Simulation summary

When Au(100) on Sr₃Ti₂O₇(001) is calculated with r2SCAN+rVV10, the closest atomic contact across the interface is 2.36 Å and the dipole-induced potential shift at the interface is 2.14 eV.

We ran r2SCAN+SOC on BaF₆HgMg (#74) and found that its magnitude of the valence-band spin splitting is 0.00 meV, its spin-splitting coefficient αVB is 0.00 eV Å, its spin splitting ΔCB is 0.00 meV and its conduction band spin splitting parameter αc is 0.00 eV Å.

We ran DFT (r2SCAN) on TiZr (#187) and found that its rms Fermi velocity is 2.56 10⁵ m/s, its plasma energy along the a direction is 2.83 eV, its plasma frequency along the b axis is 2.83 eV and its ωp,c is 2.57 eV.

When In12C2P3N (P1) (+2.4% biaxial strain in the (001) plane, other dimensions held) is calculated with hybrid DFT (HSE06), the density of states within about 0.4 eV of the Fermi energy is 0.225 states/eV per atom, the energy difference ΔE with respect to the unstrained lattice is 9.323 meV atom⁻¹ and the avg. in-plane stress (+ = tension) is 2.791 GPa.

We ran hybrid DFT (HSE06) on Y2Cu3AlGa (Cm) and found that its density of states within about 0.4 eV of the Fermi energy is 0.414 states/eV per atom, its maximum zone-centre vibrational frequency of the computational cell is 298.9 cm⁻¹ and its ΔE_mix vs. C2/m Y₂Cu₃Ga₂ and C2/m Y₂Cu₃Al₂ is 2.365 meV atom⁻¹.

We ran r2SCAN+SOC on lithium monoarsenide (LiAs) (#14) (remark: The undoped crystal's own electrons and holes change the coefficient by 10 μV/K or more up to 10¹⁹ per cm³ at 900 K, and the second set's often at heavier doping and lower temperature too. Those values hang on the gap, and on giving electrons and holes the same relaxation time. r2SCAN usually makes a gap too narrow. HSE06 gives these bands a gap of 0.98 eV) and found that its intrinsic Seebeck coefficient along the second most conductive axis at 600 K is 213 μV K⁻¹, its intrinsic Seebeck coefficient along the second most conductive axis at 900 K is 213 μV K⁻¹, its intrinsic thermopower along the third most conductive direction at 600 K is -119 μV K⁻¹ and its intrinsic thermopower along the third most conductive direction at 900 K is -102 μV K⁻¹.

When BiIn₂MnS₆ (#11) is calculated with r2SCAN+rVV10, the average atomic basin volume of bismuth from Bader analysis is 22.8 Å3, the average atomic basin volume of manganese from Bader analysis is 12.1 Å3, the average atomic basin volume of indium from Bader analysis is 15.1 Å3 and the average atomic basin volume of sulfur from Bader analysis is 28.1 Å3.

We ran DFT-PBEsol on CNa₄SSr (#187) and found that its density of states within about 0.2 eV of the Fermi energy is 0.236 states/eV per atom.

When Ra2FeThO6 (Fm-3m) is calculated with r2SCAN+U, the magnetic polarization J is 0.30 T and the degree of spin polarisation at the Fermi energy is 100 %.

When BeCdSe₂ (#8) is calculated with DFT (r2SCAN), the C44 is 31.8 GPa, the C55 is 31.0 GPa, the C66 is 21.0 GPa, the C15 is 1.8 GPa, the C25 is 6.4 GPa and the C35 is -10.2 GPa.

We ran DFT (r2SCAN) on La₂Pd₂Rh (#38) and found that its absorption cross section per particle volume (C_abs/V) for a small sphere immersed in water, 400 to 700 nm is 14 μm²/μm³ and its absorption cross section per particle volume (C_abs/V) for a small sphere immersed in water, 700 to 1350 nm is 6.0 μm²/μm³.

We ran DFT (r2SCAN) on Ba₂CaN₄W (#70) and found that its barium phonon band centre is 90 cm⁻¹, its calcium phonon band centre is 225 cm⁻¹, its tungsten phonon band centre is 197 cm⁻¹ and its nitrogen phonon band centre is 439 cm⁻¹.

When a (10-11) slab of sodium manganese trichloride (NaMnCl₃) (#148) (film thickness 21.6 Å) is calculated with DFT-PBEsol, the surface energy σ is 0.3 J m-2.

We ran DFT (r2SCAN) on Co3Ir5 (C2/c) and found that its largest atom-resolved magnetic moment is 2.07 μB, its magnetic polarization J is 0.83 T, its unsigned degree of spin polarisation at EF is 12 % and its min(E_non-FM) − EFM is 28 meV per magnetic atom.

When Ag3TaSe2Te2 (Cmm2) is calculated with hybrid DFT (HSE06), the computed largest spacing between adjacent energy levels near the Fermi level is 2.020 eV and the computed energy gap between occupied and unoccupied states is 2.020 eV.

We ran r2SCAN+SOC on LaZnPO (P4/nmm) (remark: The undoped crystal's own electrons and holes change the coefficient by 10 μV/K or more up to 10¹⁸ per cm³ at 900 K, and the second set's often at heavier doping and lower temperature too. Those values hang on the gap, and on giving electrons and holes the same relaxation time. r2SCAN usually makes a gap too narrow. HSE06 gives these bands a gap of 1.40 eV) and found that its σa/τ (undoped, 600 K) is 0.0015 ×10¹⁸ per Ω m s, its σa/τ (undoped, 900 K) is 0.050 ×10¹⁸ per Ω m s, its σc/τ (undoped, 600 K) is 0.00023 ×10¹⁸ per Ω m s and its σc/τ (undoped, 900 K) is 0.0067 ×10¹⁸ per Ω m s.

When C₁₁H₉ClN₂ (#2) is calculated with r2SCAN+rVV10, the energy above hull (E_hull) is 247 meV atom⁻¹, the cohesive energy (E_coh) is 5.10 eV per atom and the density is 1.51 g/cm³.

When Bi₃Rh (#63) is calculated with r2SCAN+rVV10, the DOS at EF with SOC is 0.49 per eV per atom.

When Al₂C₇N₂Si₇ (#36) is calculated with HSE06 with spin-orbit coupling where it matters, over all directions, the CBM effective mass is 0.46 m₀.

When Ni₉P₅Sr (#194) is calculated with DFT (r2SCAN), the volume per atom is 13 Å³ per atom.

When Ce₂LiS₅Sc (#36) is calculated with DFT (r2SCAN), the electron effective mass along the a axis is 0.50 m₀, the me*[001] is 0.69 m₀ and the electron m* (∥ b) is 1.5 m₀.

We ran EV93 on In₂Sn₂Sr₃ (#71) and found that its density of states within about 0.4 eV of the Fermi energy is 0.351 states/eV per atom.

We ran DFT (r2SCAN) on Ca₅N₆Si₂ (#12) (remark: without LO-TO splitting) and found that its maximum zone-center phonon frequency (no LO-TO splitting) is 846 cm⁻¹.

When NaTl3Te2 (C2/m) is calculated with r2SCAN+rVV10, the K0 is 13 GPa.

We ran r2SCAN+rVV10 on BaAg2SnTe3S (P1) and found that its Ba-site Vzz is 2.52 ×10²¹ V/m², its η of the EFG at Ba is 0.39, its size of the Ba NMR quadrupolar coupling CQ is 14.4 MHz, its highest-frequency Ba NQR line is 7.38 MHz, its Sn-site Vzz is 2.60 ×10²¹ V/m² and its η of the EFG at Sn is 0.11.

We ran DFT (r2SCAN) on CoRhSi (#63) and found that its volume per atom is 12 Å³ per atom.

When the a-Dy₀.₇Ga₀.₃O₀.₉₁N₀.₃₉/GaN interface is calculated with DFT (r2SCAN) (remark: a learned potential made the glass), the gate insulator density ρ_ins is 7.595 g/cm³ and the electronic dielectric constant of the gate insulator is 4.425.

We ran r2SCAN+rVV10 on Cl₇Cs₃Sn₂ (#139) and found that its ΔHf is -1.8 eV per atom.

We ran DFT (r2SCAN) on MgO₂Zn (#156) and found that its me* in the ab plane is 0.29 m₀ and its me*[001] is 0.31 m₀.

When As₃Ca (#2) is calculated with DFT (r2SCAN), the computed E_gap is 0.0 eV. Experimentally, it has a band gap of 0.17 eV (roughly, at an unstated temperature, by magneto-infrared spectroscopy, on a single crystal).

When Rb₃ScSe₆Y₂ (#12) is calculated with r2SCAN+rVV10, the energy above hull (E_hull) is 6 meV atom⁻¹, the cohesive energy (E_coh) is 4.61 eV per atom and the density is 4.52 g/cm³.

We ran DFT (r2SCAN) on Ir₂Mg₆Rh (#164) and found that its hyperbolic bandwidth is 0.00 eV and its average interband ε₂ between 800 and 2500 nm is 30.